Simulation summary

When rhombohedral InCu2Pd4Y (space group R-3m) is calculated with WC, the computed band gap is 0.0 eV. We ran PBEsol on monoclinic Cu4NiCo (space group P2/m) and found that its computed band gap is 0.0 eV. When Mg2AgGa2 (space group P4/mbm) is calculated with r²SCAN, the computed band gap is 0.0 eV. We ran HSE06 on tetragonal SrNa2P4O12 (space group P4/nbm) and found that its computed band gap is 7.5 eV. We ran HSE06 on Mn4Si7 (space group P-4c2) (-1.6% uniaxial strain along [001]) and found that its computed band gap is 1.5 eV. When unstrained Mn4Si7 (P-4c2) is measured, the band gap is 0.6 eV (from intrinsic conduction above 500 C, compositions MnSi1.73 to MnSi1.75). We ran HSE06 on tetragonal IrCoCaAs2 (space group I-4m2) and found that its computed band gap is 0.0 eV. When monoclinic AgF (space group P21/m) is calculated with HSE06, the computed band gap is 1.2 eV. Experimentally, AgF (Fm-3m) has a band gap of 2.8 eV (4.8 K). We ran r²SCANh on Ruddlesden-Popper Sr2TiO4 (space group I4/mmm) (+1.5% biaxial strain in the (001) plane, other dimensions held) and found that its computed band gap is 3.1 eV. In experiments on unstrained Sr2TiO4 (Ruddlesden-Popper n=1 layered perovskite, tetragonal, I4/mmm), the band gap is 3.33 eV (powder, UV-Vis diffuse reflectance). When tetragonal SnMg2La5 (space group I4/mmm) is calculated with r²SCAN, the computed band gap is 0.0 eV. When orthorhombic Cu4Au3 (space group Fmmm) is calculated with MS-B86bl, the computed band gap is 0.0 eV. When Tl3Nd2SmSe6 (space group C2/m) is calculated with HSE06 (remark: 4f levels left out), the computed band gap is 1.6 eV. We ran r²SCAN on PbIn2S4 (space group Pnma) and found that its computed band gap is 1.7 eV. When the (010) surface plane of orthorhombic TlRbCsSb (space group Imm2) (d_slab = 12.4 Å) is calculated with PBEsol, the computed band gap is 0.3 eV. When tetragonal ordered In0.75Al0.25P (space group I-42m) (-1.6% equibiaxial strain in (100)) is calculated with HSE06, the computed band gap is 2.0 eV. Experiment gives In0.75Al0.25P (alloy, P63mc) a band gap of 2.05 eV (nanostructure, 300 K, cathodoluminescence). When orthorhombic Rh2PdCs2S4 (space group Fmmm) is calculated with HSE06, the computed band gap is 1.3 eV. When monoclinic UCeRb2Te4 (space group P2/m) is calculated with HSE06, the computed band gap is 1.0 eV. When rhombohedral NbLiO3 (space group R3c) (-0.5% equibiaxial strain in (11-20)) is calculated with HSE06, the computed band gap is 5.1 eV. When unstrained NbLiO3 (R3c) is measured, the optical gap is 3.68 eV (direct, stoichiometric composition). When monoclinic HgZn2S2Te (space group Cm) (lattice parameters set to Cd2HgS2Te values) is calculated with HSE06, the computed band gap is 1.0 eV. When cubic GeTe (space group Fm-3m) is calculated with r²SCANh, the computed band gap is 0.4 eV. Experiment gives GeTe (distorted rock salt, R3m) a band gap of 0.6 eV. When MoCuO4-III (-4.5% (010) biaxial strain, out-of-plane dimension fixed) is calculated with PBEsol+DMFT (remark: not the ground state), the computed band gap is 1.6 eV. We ran evGW0@r²SCAN on monoclinic NbLaSrBaO6 (space group Cm) and found that its computed band gap is 5.1 eV. We ran SCC-DFTB (tight binding) on monoclinic Si (space group C2/m) and found that its computed band gap is 1.1 eV. In experiments on Si (phase not stated), the band gap is 1.1 eV (indirect, bulk). When monoclinic Be5MgN4 (space group P2/m) is calculated with HSE06, the computed band gap is 4.6 eV. When orthorhombic C2N2 (space group Pbca) is calculated with HSE06, the computed band gap is 6.2 eV. When monoclinic Ga2BaAs2 (space group P21/c) is calculated with HSE06, the computed band gap is 1.7 eV. We ran HSE06 on orthorhombic TaSrO3 (space group Pnma) and found that its computed band gap is 0.0 eV. When tetragonal CoRb2I5 (space group I4mm) is calculated with HSE06, the computed band gap is 0.1 eV. When triclinic Ga2BaSiSe6 (space group P1) is calculated with r²SCAN, the computed band gap is 2.7 eV. When Ga2BaSiSe6 (trigonal, R3) is measured, the band gap is 2.88 eV. When triclinic ScTe5 (space group P-1) is calculated with HSE06, the computed band gap is 0.9 eV. We ran HSE06 on tetragonal Sn2Ga2Mg (space group P4/mbm) and found that its computed band gap is 0.0 eV. We ran HSE06 on MnZrO3 (space group R3c) and found that its computed band gap is 4.6 eV. We ran r²SCAN+U on cubic PuO3 (space group Pm-3m) and found that its computed band gap is 0.6 eV.